When K$_6$AmO$_6$ in R$\bar{3}$ is calculated with r2SCAN shifted to the HSE06 gap, the refractive index at 589 nm (E ⊥ c) is 1.92 and the refractive index for 589 nm light polarised parallel to the c-axis is 1.88.
We ran HSE06 + SOC on free carriers (electrons) in fluorite-type SrCl$_2$ in Fm$\bar{3}$m and found that its maximum power factor per unit relaxation time (PF/τ) for Seebeck magnitudes ≥ 100 μV/K at 300 K is 8.4 ×10¹⁰ W/(m K² s).
When Ba$_2$PtPdSn$_4$ in Amm2 is calculated with PBEsol+DMFT, the calculated E$_g$ is 0.00 eV.
When Ba$_5$Zn$_3$ in P4/mmm is calculated with r2SCAN+rVV10, the electronic density of states at the Fermi level N(E$_F$) is 1.03 per eV per atom.
When a neutral N vacancy in Zn2AlO2N in Cmc21 (N-rich) is calculated with r2SCAN meta-GGA, the defect formation energy without geometry optimisation is 3.91 eV.
When Zr$_3$FePd$_{12}$ in P4/mmm is calculated with r2SCAN meta-GGA, the principal component of the electric field gradient at the iron site is -0.71 ×10²¹ V/m² and the EFG asymmetry parameter η at the Fe site is 0.11.
We ran r2SCAN meta-GGA on HfTi2N2 in Immm and found that its maximum zone-center phonon frequency without the nonanalytic correction is 595 1/cm, its minimum optical vibrational frequency is 152 1/cm and its root mean square phonon frequency ω$_{rms}$ is 396 1/cm.
When NaSr$_3$Ta$_2$O$_9$ in P$\bar{3}$m1 is calculated with HSE06 hybrid DFT, the density of states within about 0.4 eV of the Fermi energy is 0.427 states/eV per atom.
We ran DFT (PBEsol) on Yb$_4$Rh$_7$As$_6$ in Im$\bar{3}$m and found that its lattice parameter a is 8.252 Å. Measurements on it find a = 8.254 Å (diffraction).
We ran r2SCAN+rVV10 with HSE06 band edges on Br on Se's site in CuTiPSe5 in P-1 (site 2i at 0.06 0.23 0.53, in the growth that favours it most) and found that its formation energy at the VBM for charge state +1 is 0.62 eV, its formation energy at the VBM for charge state 0 is 0.89 eV and its formation energy at the VBM for charge state -1 is 1.98 eV.
We ran r2SCAN meta-GGA on VMn$_2$Ni$_9$ in P4/mmm and found that its electronic density of states at the Fermi level N(E$_F$) is 0.53 per eV per atom.
When Cs$_4$Pa$_3$O$_{10}$ in I4/mmm (T/K = 300) is calculated with r2SCAN meta-GGA, the v$_{median}$ of heat carriers along the axis of largest κ is 1.9 km s⁻¹ and the τ$_{median}$ of heat carriers along the axis of largest κ is 6.7 ps.
When CsLiPaTe$_4$ in P2$_1$/m is calculated with r2SCAN+rVV10, the volume is 33.9 Å³/atom.
We ran r2SCAN meta-GGA on Zr$_2$FePtSb$_2$ in I$\bar{4}$2d and found that its rms displacement of Zr along c at 298 K is 0.064 Å, its 298 K rms displacement ⟨u_⊥c²⟩^(1/2) of zirconium atoms is 0.064 Å, its rms displacement of Fe along c at 298 K is 0.064 Å, its 298 K rms displacement ⟨u_⊥c²⟩^(1/2) of iron atoms is 0.065 Å, its rms displacement of Pt along c at 298 K is 0.064 Å and its 298 K rms displacement ⟨u_⊥c²⟩^(1/2) of platinum atoms is 0.063 Å.
We ran r2SCAN meta-GGA on LiMgHf2Rh4 in R-3m and found that its electronic density of states at the Fermi level N(E$_F$) is 0.34 per eV per atom.
When TaOCl$_2$ in C2/m is calculated with r2SCAN+rVV10, the electron effective mass parallel to the layers is 0.65 m₀, the electron effective mass m$_n$* (density of states) is 1.5 m₀, the CB effective density of states at 300 K is 4.5e+19 cm⁻³, the energy separation to the next conduction band is 0.39 eV, the m$_h$ is 19 m₀ and the effective mass of holes within the layers is 21 m₀.
When In$_2$B$_4$As$_3$Sb$_3$ in P3m1 is calculated with r2SCAN meta-GGA, the frequency of the lowest Γ-point optical mode (negative values denote imaginary frequencies) is 31.08 1/cm.
When Ca vacancy in CaZn2As2 in P-3m1 is calculated with r2SCAN with HSE06 band edges, the transition level ε(0/-) measured from the VBM is 0.01 eV, the transition level ε(0/-) measured down from the CBM is 1.27 eV, the transition level ε(-/2-) measured from the VBM is 0.06 eV and the transition level ε(-/2-) measured down from the CBM is 1.22 eV.
We ran r2SCAN meta-GGA on Nb$_2$FeAu in P4/mmm and found that its principal component of the electric field gradient at the niobium site is -1.14 ×10²¹ V/m², its unsigned quadrupole coupling constant (QCC) of Nb is 8.80 MHz, its highest-frequency Nb NQR line is 1.45 MHz, its principal component of the electric field gradient at the iron site is -0.82 ×10²¹ V/m² and its EFG asymmetry parameter η at the Fe site is 0.01.
We ran r2SCAN+U+rVV10 on MoO$_2$ in R3m and found that its E$_{exfol}$ is 23.8 meV/Å², its exfoliation energy per atom is 54 meV/atom, its ionisation energy of the monolayer is 7.07 eV and its depth of the monolayer conduction band minimum below the vacuum level is 6.18 eV.
We ran HSE06 + SOC on free carriers (electrons) in CaV$_2$O$_6$ in C2/m (remark: The electrons are so heavy that they may hop rather than move in bands, which the calculation assumes) and found that its thermopower S with 1e+18 carriers/cm³ at 300 K is -817 μV K⁻¹, its thermopower S with 1e+19 carriers/cm³ at 300 K is -619 μV K⁻¹, its thermopower S with 1e+20 carriers/cm³ at 300 K is -422 μV K⁻¹ and its thermopower S with 1e+21 carriers/cm³ at 300 K is -231 μV K⁻¹.
When the V$_\text{O}$ defect in glassy Sc$_2$O$_3$ (arithmetic mean over sites) is calculated with HSE06 hybrid DFT (remark: this method missed its lab check; a learned potential made the glass; only 2 of 6 sites gave a value), the vertical (Franck–Condon) -1 → -2 transition level above the VBM is 5.96 eV and the vertical (Franck–Condon) -1 → -2 transition level below the CBM is -0.34 eV.
We ran r2SCAN meta-GGA on Sc3Mg4Al in Immm and found that its median phonon energy weighted by contribution to the resistivity at 77 K is 14 meV.
We ran r2SCAN with HSE06 band edges on the V$_\text{O}$ defect in Bi$_6$HfO$_8$(PO$_4$)$_2$ in C2 (Wyckoff site 2b, x = 0, y = 0.76, z = 0.5) (remark: further charges may be stable) and found that its zero-phonon energy for hole capture at a centre of charge 0 is 2.49 eV, its Franck-Condon shift d$_{FC}$ for capture of a hole by a center of charge 0 is 0.99 eV, its ⟨ħω⟩ (h⁺ capture, initial q = 0) is 38 meV, its crossing-point barrier for nonradiative multiphonon hole capture by the center in charge state 0 is 0.57 eV, its PL band maximum ħω_max for radiative capture of a VBM hole in charge state 0 is 1.50 eV and its full width at half maximum of the emission band at 300 K for hole capture at charge 0 is 0.58 eV.